Calculations on C$_{8}$H$_{20}$Cl$_{4}$N$_{2}$Pb in P2$_{1}$/c with r2SCAN+rVV10 yield a volume of 11 Å³ per atom.

Calculations on Mg$_{8}$Si$_{3}$Ge in Pm$\bar{3}$m with PET-OMat-S (machine-learned potential) yield a volume of 22 Å³ per atom.

With DFT (r2SCAN), we obtain for Y2NiRu in Amm2 a volume of 21 Å³ per atom.

Calculations on cristobalite-type germanium oxide in P4$_{1}$2$_{1}$2 with r2SCAN-L yield a volume of 14 Å³ per atom. Experimentally, GeO2 (P42/mnm) has a volume of 9.21 Å³/atom (diffraction).

Calculations on intermetallic Sr$_{2}$Au$_{4}$GaSn$_{3}$ in P$\bar{4}$m2 with DFT (r2SCAN) yield a volume of 24 Å³ per atom.

With PET-MAD-S 1.6 (machine-learned potential), we obtain for tantalum diarsenide in P$\bar{1}$ a volume of 18 Å³ per atom.

Calculations on the iron hafnium zirconium sulfide FeHfZrS$_{5}$ in P2$_{1}$/c with HSE06+D3 yield a volume of 21 Å³ per atom.

With DFT (PBEsol), we obtain for MgLu3Rh3Cu2 in Amm2 (-0.8% biaxial strain in the (001) plane) a volume of 17 Å³ per atom.